First-principles data

| Crystal | Symmetry | Case | Method | Result | measured |
|---|---|---|---|---|---|
| interface of Zn0.75Mg0.25O with Zn0.9375Cd0.0625O, pseudomorphic on GaN(10−10) | - | - | HSE06+SOC | CBM of the second layer relative to the first layer -0.463 eV; calculated bandgap of the first layer 3.03 eV; calculated bandgap of the second layer 2.29 eV | - |
| AgNiRuF6 | P-31c | - | r2SCAN+U | density-of-states mass of conduction electrons 10 mₑ; conduction-band effective DOS at 300 K 8.2e+20 cm^-3; energy difference from the first conduction band to the next with the same spin 0.00 eV; energy offset to the CBM of the other spin channel 1.38 eV; hole effective mass 11 mₑ; DOS effective mass m*_DOS (holes) 11 mₑ | - |
| CaAsO3 | P-1 | electrons | HSE06+SOC | thermoelectric power (TEP) at 300 K with doping of 1e+18 per cubic centimetre -630 μV K⁻¹; thermoelectric power (TEP) at 300 K with doping of 1e+19 per cubic centimetre -432 μV K⁻¹; thermoelectric power (TEP) at 300 K with doping of 1e+20 per cubic centimetre -238 μV K⁻¹; thermoelectric power (TEP) at 300 K with doping of 1e+21 per cubic centimetre -79 μV K⁻¹ | - |
| Bi3TiO7 | C2221 | - | hybrid DFT (HSE06) | effective mass of electrons 0.48 mₑ | - |
| Ba2BiNbO6 | C2/m | - | hybrid DFT (HSE06) | calculated E_g^dir 3.172 eV | Ba2BiNbO6 (double perovskite, R-3): smallest direct gap = 3.24 eV (film, UV-vis transmission and reflection) |
| Ag3Cd2 | Immm, orthorhombic | - | hybrid DFT (HSE06) | calculated E_g 0.00 eV | - |
| barium hexafluorozirconate | R-3, rhombohedral | - | r2SCAN+SOC | spin-orbit-induced spin splitting in the valence band 0.00 meV; spin-splitting coefficient α_VB 0.00 eV Å; spin splitting of the conduction band 0.00 meV; conduction band spin splitting parameter α_c 0.00 eV Å | - |
| Fe10O11 | P-1, triclinic | - | r2SCAN+U | incompressibility 164 GPa | - |
| AuK3Sn4 | Pmmn, orthorhombic | Bi replacing Sn (site 2 of 2), substitution level 1/16 | DFT (r2SCAN) | ΔE_sub 0.18 eV | - |
| F6NiTc | R-3, rhombohedral | - | r2SCAN+U | magnetic moment at the Ni site -1.74 Bohr magnetons; magnetic moment at the Tc site 1.72 Bohr magnetons; magnetic moment at the F site 0.04 Bohr magnetons | - |
| SrBiO2(NO3) | Cm | - | hybrid DFT (HSE06) | clamped-ion dielectric permittivity ε(∞) 3.30; real part of the refractive index 1.82; birefringence Δn 0.126; reflectance R (hν < E_g) 0.084; electronic polarizability α_e 12.4 Å³ per formula unit | - |
| As4Cu3Sr2Zn | P-4m2, tetragonal | - | DFT (r2SCAN) | reflectance at 450 nm 42 %; reflectance at 550 nm 39 %; reflectance at 633 nm 34 %; reflectance at 650 nm 33 % | - |
| CMoSi2WY2 | Cm, monoclinic | - | DFT (r2SCAN) | C44 115 GPa; C55 87.2 GPa; C66 84.0 GPa; C15 34.0 GPa; C25 0.0 GPa; C35 1.9 GPa | - |
| BaAl2SnS6 | C2/c | - | r2SCAN+rVV10 | effective mass of electrons 0.39 mₑ | - |
| PtAu6Zn10 | P-31m | - | DFT (r2SCAN) | interband contribution to ε_2 at 0.5 eV 144; interband contribution to ε_2 at 0.75 eV 77; interband contribution to ε_2 at 1 eV 44; interband contribution to ε_2 at 1.25 eV 33; interband contribution to ε_2 at 1.5 eV 27; interband contribution to ε_2 at 2 eV 17 | - |
| GdZrO4 | P-1 | - | DFT (r2SCAN) | cell volume per atom 13.8 Å3/atom | - |